Calculated properties

Cs2CdSn3Se8 [P2_12_12_1]; r2SCAN+rVV10; V/N: 33.4 Å3/atom; vs experiment: volume = 33.44 Å³/atom (293 K, diffraction)
Rb2AsPS4 [P1]; GGA-PBEsol; V/N: 30.6 Å3/atom